First-principles data

| crystal | space group | system | experiment | method | remark | result |
|---|---|---|---|---|---|---|
| LaCuZr2N4 | Cmcm | - | - | DFT (r2SCAN) | - | atomic volume 12.9 Å³ per atom |
| tetragonal RuCu2YCeSr2O10 | I4mm, tetragonal | - | - | r2SCAN+U | - | first-neighbor distance r(Ru–O) 1.92 angstrom; first-neighbor distance r(Cu–O) 1.93 angstrom; first-neighbor distance r(Ce–O) 2.28 angstrom; first-neighbor distance r(Y–O) 2.33 angstrom; first-neighbor distance r(Sr–O) 2.73 angstrom |
| Mg3Sb2 | P-3m1 | - | formation enthalpy -240 kJ/mol (298 K, thermochemical tables) | HSE06+D3 | - | heat of formation -0.48 eV/atom |
| triclinic SrBaSi4O4N4 | P1, triclinic | - | - | DFT (r2SCAN) | - | electron density-of-states effective mass 1.4 mₑ; effective conduction band density of states (300 K) 4.3e+19 cm^-3; energy separation between the two lowest conduction bands 0.03 eV; hole eff. mass 3.5 mₑ; density-of-states mass md* for holes 4.1 mₑ; effective DOS Nv (T = 300 K) 2.1e+20 cm^-3 |
| hexagonal KO (potassium peroxide) | P-6m2, hexagonal | - | - | AFQMC | - | E_coh 2.905 eV/atom |
| O as an interstitial at the interface of NiSi(100) on Si(111) | - | 1.3×10¹⁴ per cm² | - | DFT (r2SCAN) | another sort of site lies lower; an idealized interface; this method failed its lab check | Schottky barrier height change for electrons relative to the clean interface 0.02 eV |
| PtB (platinum monoboride) | - | (11-20) surface slab, thickness ≈ 9 Å, Ag substituted for the outermost Pt | - | hybrid DFT (HSE06) | - | work function Φ 3.89 eV |
| hexagonal Mg3Ga2NiLu3 | P-62m, hexagonal | - | - | DFT (r2SCAN) | - | atomic volume 20.5 Å³ per atom |